Computed values

Task: estimate the r2SCAN50 result for CdCsSe₃Y in Cmcm, No. 63.
Answer: computed minimum direct band gap 5.589 eV
As measured, it has an optical gap of 2.54 eV (for light along the 11.1 Å axis, at an unstated temperature, by optical absorption, on a single crystal).

Task: estimate the PBEsol+D3(BJ) result for B4PAs2Sb in Pmm2 (-0.5% biaxial strain in the (100) plane).
Answer: computed minimum direct band gap 0.484 eV

Task: estimate the HSE06+D3 result for C2BiO3 in C2/m (-0.8% biaxial strain in the (100) plane).
Answer: computed minimum direct band gap 3.847 eV, ΔE vs. the undeformed cell 1.046 meV per atom and ⟨σ_∥⟩ (tension positive) -1.222 GPa

Q: What does GW (G0W0 from PBEsol) give for SrCaZrPbO6 in R3 (+1.6% uniaxial strain along [1-100], other dimensions held)?
A: The computed minimum direct band gap is 3.556 eV.